Simulation summary

L12 PdAu3 (space group Pm-3m); r2SCAN; formation energy relative to the convex hull 7 meV/atom; energy of cohesion 3.68 eV atom⁻¹; DOS at E_F 0.32 per eV per atom; unrenormalized Sommerfeld coefficient γ_0 3.00 mJ/(mol K²); mass per unit volume 17.21 g cm⁻³; formation energy E_f calculated with spin–orbit coupling (SOC) -0.094 eV atom⁻¹ [lab value: PdAu3 (alloy, Fm-3m): formation enthalpy -32 kJ/mol (298 K, direct reaction calorimetry)]
RaVSeS₂ (space group Amm2); r²SCAN+rVV10; formation energy relative to the convex hull 25 meV/atom; energy of cohesion 4.67 eV atom⁻¹; DOS at E_F 0.43 per eV per atom; unrenormalized Sommerfeld coefficient γ_0 5.10 mJ/(mol K²); mass per unit volume 5.83 g cm⁻³; formation energy E_f calculated with spin–orbit coupling (SOC) -1.576 eV atom⁻¹
intermetallic RhInGa (space group P6̄2m); r2SCAN; formation energy relative to the convex hull 96 meV/atom; energy of cohesion 4.00 eV atom⁻¹; DOS at E_F 0.29 per eV per atom; unrenormalized Sommerfeld coefficient γ_0 2.07 mJ/(mol K²); mass per unit volume 9.40 g cm⁻³
ZrNb₃Al₂C₂ (zirconium niobium aluminum carbide) (space group P3m1); r2SCAN; formation energy relative to the convex hull 40 meV/atom; energy of cohesion 6.55 eV atom⁻¹; DOS at E_F 0.40 per eV per atom; unrenormalized Sommerfeld coefficient γ_0 7.52 mJ/(mol K²); mass per unit volume 6.13 g cm⁻³
intermetallic PdCu₆Zn₂ (space group C2/m); r2SCAN; formation energy relative to the convex hull 36 meV/atom; energy of cohesion 3.51 eV atom⁻¹; DOS at E_F 0.28 per eV per atom; unrenormalized Sommerfeld coefficient γ_0 6.03 mJ/(mol K²); mass per unit volume 9.30 g cm⁻³
intermetallic HfPtGa (space group P6̄2m); r2SCAN; formation energy relative to the convex hull 12 meV/atom; energy of cohesion 5.99 eV atom⁻¹; DOS at E_F 0.18 per eV per atom; unrenormalized Sommerfeld coefficient γ_0 1.29 mJ/(mol K²); mass per unit volume 14.21 g cm⁻³; formation energy E_f calculated with spin–orbit coupling (SOC) -1.033 eV atom⁻¹
intermetallic Y₂Ir₂Al₃ (space group C2/m); r2SCAN; formation energy relative to the convex hull 34 meV/atom; energy of cohesion 5.70 eV atom⁻¹; DOS at E_F 0.46 per eV per atom; unrenormalized Sommerfeld coefficient γ_0 7.49 mJ/(mol K²); mass per unit volume 7.98 g cm⁻³; formation energy E_f calculated with spin–orbit coupling (SOC) -0.947 eV atom⁻¹
intermetallic Ta₆NbGa (space group Pm3̄); r2SCAN; formation energy relative to the convex hull 68 meV/atom; energy of cohesion 7.20 eV atom⁻¹; DOS at E_F 0.66 per eV per atom; unrenormalized Sommerfeld coefficient γ_0 12.40 mJ/(mol K²); mass per unit volume 14.59 g cm⁻³; formation energy E_f calculated with spin–orbit coupling (SOC) -0.078 eV atom⁻¹
MoGaB (space group Cmcm); r2SCAN; formation energy relative to the convex hull 43 meV/atom; energy of cohesion 5.20 eV atom⁻¹; DOS at E_F 0.23 per eV per atom; unrenormalized Sommerfeld coefficient γ_0 1.62 mJ/(mol K²); mass per unit volume 8.42 g cm⁻³
Zr₃As₂P (space group P3̄m1); r2SCAN; formation energy relative to the convex hull 88 meV/atom; energy of cohesion 5.72 eV atom⁻¹; DOS at E_F 0.49 per eV per atom; unrenormalized Sommerfeld coefficient γ_0 6.90 mJ/(mol K²); mass per unit volume 6.38 g cm⁻³
Am (space group P6₃/mmc); r2SCAN; formation energy relative to the convex hull 0.0 meV/atom; energy of cohesion 2.29 eV atom⁻¹; DOS at E_F 1.02 per eV per atom; unrenormalized Sommerfeld coefficient γ_0 2.40 mJ/(mol K²); mass per unit volume 11.96 g cm⁻³ [lab value: cohesive energy 264 kJ/mol (0 K), Sommerfeld coefficient 3 mJ/(mol K²) (approximate), density 13.6 g/cm³ (ABAC hexagonal, 298 K)]
La₅NiFe₄O₁₅ (lanthanum nickel iron oxide) (space group C2/m); r²SCAN+U; formation energy relative to the convex hull 10 meV/atom; DOS at E_F 0.03 per eV per atom; unrenormalized Sommerfeld coefficient γ_0 2.0 mJ/(mol K²); mass per unit volume 6.72 g cm⁻³
La6RhSb2 (space group P-62m); r²SCAN+rVV10; formation energy relative to the convex hull 42 meV/atom; energy of cohesion 4.98 eV atom⁻¹; DOS at E_F 0.91 per eV per atom; unrenormalized Sommerfeld coefficient γ_0 19.35 mJ/(mol K²); mass per unit volume 7.04 g cm⁻³; formation energy E_f calculated with spin–orbit coupling (SOC) -0.889 eV atom⁻¹
Sc2MgRh (space group Fm-3m); r2SCAN; formation energy relative to the convex hull 85 meV/atom; energy of cohesion 4.27 eV atom⁻¹; DOS at E_F 0.79 per eV per atom; unrenormalized Sommerfeld coefficient γ_0 7.44 mJ/(mol K²); mass per unit volume 4.76 g cm⁻³
intermetallic AgGa₅Sn (space group P4/mmm); r2SCAN; formation energy relative to the convex hull 147 meV/atom; energy of cohesion 2.76 eV atom⁻¹; DOS at E_F 0.42 per eV per atom; unrenormalized Sommerfeld coefficient γ_0 6.93 mJ/(mol K²); mass per unit volume 6.84 g cm⁻³; formation energy E_f calculated with spin–orbit coupling (SOC) 0.145 eV atom⁻¹
Nb14RhSn (space group Cmmm); r2SCAN; formation energy relative to the convex hull 51 meV/atom; energy of cohesion 6.27 eV atom⁻¹; DOS at E_F 0.92 per eV per atom; unrenormalized Sommerfeld coefficient γ_0 34.9 mJ/(mol K²); mass per unit volume 8.82 g cm⁻³; formation energy E_f calculated with spin–orbit coupling (SOC) -0.095 eV atom⁻¹
La₂Rh₅InB₂ (lanthanum rhodium indium boride) (space group P4/mbm); r2SCAN; formation energy relative to the convex hull 32 meV/atom; energy of cohesion 5.70 eV atom⁻¹; DOS at E_F 0.37 per eV per atom; unrenormalized Sommerfeld coefficient γ_0 8.7 mJ/(mol K²); mass per unit volume 9.74 g cm⁻³
YbSiO₃ (space group Pm3̄m); r2SCAN; formation energy relative to the convex hull 254 meV/atom; energy of cohesion 6.00 eV atom⁻¹; DOS at E_F 0.21 per eV per atom; unrenormalized Sommerfeld coefficient γ_0 2.55 mJ/(mol K²); mass per unit volume 8.83 g cm⁻³; formation energy E_f calculated with spin–orbit coupling (SOC) -2.936 eV atom⁻¹
intermetallic Ti₂RuGa₃ (space group P6₃/mmc); r2SCAN; formation energy relative to the convex hull 74 meV/atom; energy of cohesion 4.53 eV atom⁻¹; DOS at E_F 0.49 per eV per atom; unrenormalized Sommerfeld coefficient γ_0 6.90 mJ/(mol K²); mass per unit volume 7.44 g cm⁻³
La₃Cd₂As₆ (lanthanum cadmium arsenide) (space group C2/m); r2SCAN; formation energy relative to the convex hull 15 meV/atom; energy of cohesion 3.90 eV atom⁻¹; DOS at E_F 0.10 per eV per atom; unrenormalized Sommerfeld coefficient γ_0 2.6 mJ/(mol K²); mass per unit volume 6.63 g cm⁻³
Hf₄Nb₂Al₃C₃ (hafnium niobium aluminum carbide) (space group C2/c); r2SCAN; formation energy relative to the convex hull 44 meV/atom; energy of cohesion 6.72 eV atom⁻¹; DOS at E_F 0.32 per eV per atom; unrenormalized Sommerfeld coefficient γ_0 9.1 mJ/(mol K²); mass per unit volume 8.92 g cm⁻³; formation energy E_f calculated with spin–orbit coupling (SOC) -0.729 eV atom⁻¹
La2CoIr (space group Amm2); r2SCAN; formation energy relative to the convex hull 163 meV/atom; energy of cohesion 5.28 eV atom⁻¹; DOS at E_F 0.64 per eV per atom; unrenormalized Sommerfeld coefficient γ_0 6.08 mJ/(mol K²); mass per unit volume 9.05 g cm⁻³; formation energy E_f calculated with spin–orbit coupling (SOC) -0.340 eV atom⁻¹
MoIBr₃ (space group C2/m); r²SCAN+U+rVV10; formation energy relative to the convex hull 199 meV/atom; DOS at E_F 0.51 per eV per atom; unrenormalized Sommerfeld coefficient γ_0 5.95 mJ/(mol K²); mass per unit volume 5.09 g cm⁻³; formation energy E_f calculated with spin–orbit coupling (SOC) -0.518 eV atom⁻¹
intermetallic Zr₃Co₂Sn₃ (space group Cmcm); r2SCAN; formation energy relative to the convex hull 94 meV/atom; energy of cohesion 4.94 eV atom⁻¹; DOS at E_F 0.77 per eV per atom; unrenormalized Sommerfeld coefficient γ_0 14.48 mJ/(mol K²); mass per unit volume 8.03 g cm⁻³; formation energy E_f calculated with spin–orbit coupling (SOC) -0.403 eV atom⁻¹
NiAsP (space group P213); r2SCAN; formation energy relative to the convex hull 32 meV/atom; energy of cohesion 3.96 eV atom⁻¹; DOS at E_F 0.14 per eV per atom; unrenormalized Sommerfeld coefficient γ_0 1.02 mJ/(mol K²); mass per unit volume 6.24 g cm⁻³
C14 HfFe2 (space group P63/mmc); r2SCAN; formation energy relative to the convex hull 12 meV/atom; energy of cohesion 5.47 eV atom⁻¹; DOS at E_F 0.52 per eV per atom; unrenormalized Sommerfeld coefficient γ_0 3.69 mJ/(mol K²); mass per unit volume 11.06 g cm⁻³; formation energy E_f calculated with spin–orbit coupling (SOC) -0.248 eV atom⁻¹
intermetallic Mg₁₂CuIn₃ (space group P4/mmm); r2SCAN; formation energy relative to the convex hull 36 meV/atom; energy of cohesion 2.04 eV atom⁻¹; DOS at E_F 0.36 per eV per atom; unrenormalized Sommerfeld coefficient γ_0 13.8 mJ/(mol K²); mass per unit volume 3.42 g cm⁻³
intermetallic Sr₂Zn₃Al₅ (space group Ibam); r2SCAN; formation energy relative to the convex hull 17 meV/atom; energy of cohesion 2.90 eV atom⁻¹; DOS at E_F 0.34 per eV per atom; unrenormalized Sommerfeld coefficient γ_0 8.1 mJ/(mol K²); mass per unit volume 4.04 g cm⁻³
intermetallic CaYMgIn (space group F4̄3m); r2SCAN; formation energy relative to the convex hull 37 meV/atom; energy of cohesion 2.96 eV atom⁻¹; DOS at E_F 0.44 per eV per atom; unrenormalized Sommerfeld coefficient γ_0 4.12 mJ/(mol K²); mass per unit volume 4.03 g cm⁻³
Ag₂Cu₂F₇ (silver copper fluoride) (space group C2/m); r2SCAN; formation energy relative to the convex hull 124 meV/atom; energy of cohesion 3.26 eV atom⁻¹; DOS at E_F 0.26 per eV per atom; unrenormalized Sommerfeld coefficient γ_0 6.8 mJ/(mol K²); mass per unit volume 4.86 g cm⁻³
V₂PtC (vanadium platinum carbide) (space group P6₃/mmc); r2SCAN; formation energy relative to the convex hull 21 meV/atom; energy of cohesion 6.30 eV atom⁻¹; DOS at E_F 0.56 per eV per atom; unrenormalized Sommerfeld coefficient γ_0 5.32 mJ/(mol K²); mass per unit volume 10.96 g cm⁻³; formation energy E_f calculated with spin–orbit coupling (SOC) -0.637 eV atom⁻¹
V4WS8 (space group P63/mmc); r2SCAN; formation energy relative to the convex hull 164 meV/atom; energy of cohesion 4.87 eV atom⁻¹; DOS at E_F 0.07 per eV per atom; unrenormalized Sommerfeld coefficient γ_0 2.1 mJ/(mol K²); mass per unit volume 4.99 g cm⁻³; formation energy E_f calculated with spin–orbit coupling (SOC) -0.992 eV atom⁻¹